Calculated properties

According to r²SCAN, NaZnSiO4H in P2_12_12_1 (remark: without LO-TO splitting) has a highest-frequency Γ mode without LO–TO splitting of 2895 1/cm.

According to GGA-PBEsol, Mg<sub>2</sub>Zr<sub>2</sub>Au<sub>2</sub>AgZn in P-4m2 (remark: without LO-TO splitting) has a highest-frequency Γ mode without LO–TO splitting of 259 1/cm.

According to HSE, BaAgO2 in P4/mmm (remark: without LO-TO splitting) has a highest-frequency Γ mode without LO–TO splitting of 481 1/cm.

According to r2SCAN+rVV10, 2H-MoTe2 in P63/mmc (-2% biaxial strain in the (0001) plane) (remark: without LO-TO splitting) has a highest-frequency Γ mode without LO–TO splitting of 295 1/cm. In the lab, unstrained MoTe2 (P63/mmc) shows a highest zone-centre phonon of 290 cm⁻¹ (micro-Raman).

At the r²SCAN level, Y<sub>2</sub>Si in R-3m (remark: without LO-TO splitting) shows a highest-frequency Γ mode without LO–TO splitting of 268 1/cm.

At the GGA-PBEsol level, GaAlO3 in R3c (remark: without LO-TO splitting) shows a highest-frequency Γ mode without LO–TO splitting of 702 1/cm.

At the HSE level, Cs2LiIrCl6 in Fm-3m (remark: without LO-TO splitting) shows a highest-frequency Γ mode without LO–TO splitting of 320 1/cm.

At the MACE-MPA-0 (machine-learned potential) level, CsBeAs in P-6m2 (remark: without LO-TO splitting) shows a highest-frequency Γ mode without LO–TO splitting of 464 1/cm.

According to r²SCAN, Lu2YAlO6 in R-3 (on the lattice of La2YAlO6) (remark: without LO-TO splitting) has a highest-frequency Γ mode without LO–TO splitting of 608 1/cm.

According to HSE06+D3(BJ), TaSnS<sub>3</sub>Se in P3m1 (remark: without LO-TO splitting) has a highest-frequency Γ mode without LO–TO splitting of 390 1/cm.

At the PET-OMat-S (machine-learned potential) level, YPt5Te in P4/mmm (remark: without LO-TO splitting) shows a highest-frequency Γ mode without LO–TO splitting of 202 1/cm.

At the r²SCAN level, BAl<sub>4</sub>As<sub>5</sub> in I-4 (remark: without LO-TO splitting) shows a highest-frequency Γ mode without LO–TO splitting of 554 1/cm.